Calculated properties

crystal; symmetry; case; functional; remark; result; measured
CaZrSb; P4/nmm; -; GGA-PBEsol; -; "softest optical mode frequency at q = 0 (negative if unstable) 90.65 cm^-1; 300 K lattice-scattering resistivity in the basal plane 15.62 μΩ·cm; c-axis electron-phonon resistivity at 300 K 229.8 μΩ·cm; dimensionless electron–phonon coupling λel-ph 0.155; electron mean free path at 300 K 19.55 nm"; -
La3Ga4Cl; I4/mcm; -; r2SCAN with spin–orbit coupling; The undoped crystal's own electrons and holes change the coefficient by 10 μV/K or more up to 10²¹ per cm³ at 300 K, up to 10²¹ at 600 K and up to 10²¹ at 900 K, and the second set's often at heavier doping and lower temperature too. Those values, of which some even have their sign reversed, hang on the overlap, and on giving electrons and holes the same relaxation time. r2SCAN can close a real gap. HSE06 gives these bands no gap; "σ/τ at zero doping and T = 300 K 140 ×10¹⁸ per Ω m s; σ/τ at zero doping and T = 600 K 130 ×10¹⁸ per Ω m s; σ/τ at zero doping and T = 900 K 130 ×10¹⁸ per Ω m s"; -
MgZn2O3; I-4m2; +1% biaxial strain in the (110) plane; GW (G0W0 from PBEsol); -; calculated electronic band gap 2.92 eV; MgZn2O3 (alloy, P63mc): band gap = 3.99 eV (film, optical transmission)
Bi2O2S; Pnnm; (100) surface, ending in O over Bi and S, from the bulk band edges; r²SCAN; -; surface EA 3.92 eV; -
BeZnTe2; I-42d, #122; -; HSEsol; -; "high-frequency dielectric constant 7.22; lowest zone-center optical phonon frequency 70 cm^-1; max. Gamma-point phonon frequency (incl. LO/TO splitting) 487 cm^-1"; -
orthorhombic ruthenium sesquisilicide; -; In_Si center, Wyckoff position 8d at (0.13, 0.4, 0.4); HSE; -; "(0/-) defect level above the top of the valence band 0.00 eV; (0/-) defect level below the bottom of the conduction band 1.09 eV"; -
TlCaIn2Br5; Cmc21; -; r2SCAN+rVV10; -; "average Bader charge of Tl 0.66 e; average Bader charge of Ca 1.55 e; average Bader charge of In 0.72 e; average Bader charge of Br -0.73 e"; -
vanadium pentoxide; Fdd2, #43; -; r2SCAN shifted to the HSE06 gap; -; "optical absorption edge at 1 μm⁻¹ (direct transitions only) 4.40 eV; calculated E_onset − Eg 0.06 eV; optical absorption edge at 10 μm⁻¹ (direct transitions only) 4.49 eV; absorption coefficient at 589 nm from direct transitions 0.00 per μm; ideal solar cell efficiency for a 0.5 μm thick absorber with direct absorption only 0.0 %"; -